r²SCAN predicts that the potassium lithium manganese oxide KLi2Mn6O12 (P-3) has a largest spin moment on one atom of 3.460 μB.

GGA-PBEsol gives a two-dimensional (2D) nanosheet of nickel bromide (NiBr2) a largest spin moment on one atom of 1.374 μB.

r²SCAN predicts that the (110) surface of Cs2MoTlF6 (Fm-3m) (6.8 Å film) has a largest spin moment on one atom of 1.641 μB.

GGA-PBE predicts that the copper indium aluminum oxide CuIn2Al3O8 (P1) has a largest spin moment on one atom of 0.088 μB.

r²SCAN gives the lithium nickel tin oxide LiNiSnO4 (Imma) a largest spin moment on one atom of 0.920 μB.

In the lab, unstrained BaFe2P2O8 (R-3) shows an ordered moment of 5 μB (for Fe, powder neutron diffraction). LDA+U predicts that BaFe2P2O8 (P-1) ([010] axis strained uniaxially by +2.4%) has a largest spin moment on one atom of 3.650 μB.

r²SCAN gives a (11-20) slab of NiFe intermetallic (P-6m2) (film 6.2 angstroms in thickness) a largest spin moment on one atom of 3.162 μB.

GGA-PBEsol predicts that CdMn2SiO6 (P-3m1) (remark: not the ground state) has a largest spin moment on one atom of 2.974 μB.

r²SCAN gives SbFeO2F2 (C2/c) (-1% isotropic strain within the (100) plane) a largest spin moment on one atom of 4.160 μB, an energy relative to the unstrained cell of 1.603 meV/atom and a mean in-plane stress, positive in tension of -1.508 GPa.

GGA-PBE gives Rb2MnS2 (Ibam) a largest spin moment on one atom of 4.120 μB.

WC gives the scandium nickel antimonide ScNiSb (F-43m) (using the LuNiSb cell parameters) a largest spin moment on one atom of 0.000 μB.

In experiments on unstrained CuGaCr4S8 (F-43m), the ordered moment is 2.47 μB (for Cr, 2 K, powder neutron diffraction). GGA-PBE predicts that CuGaCr4S8 (F-43m) (-1% uniaxial strain along [111]) has a largest spin moment on one atom of 2.662 μB and an energy relative to the unstrained cell of 0.727 meV/atom.

GGA-PBE gives MnGe4Se2Te3 (I4mm) ([001] axis strained uniaxially by +2%) a largest spin moment on one atom of 4.246 μB and a uniaxial stress, positive in tension of 1.133 GPa.

As measured, BiFeO3 (R3c) has an ordered moment of 3.75 μB (R3c, for Fe). AM05 gives rhombohedral bismuth ferrite (R3c) a largest spin moment on one atom of 3.397 μB.

GGA-PBE gives VAu4Cd intermetallic (P2_1) a largest spin moment on one atom of 2.270 μB.

DFT-LDA gives the cadmium manganese sulfide CdMnS2 (P3m1) a largest spin moment on one atom of 4.490 μB.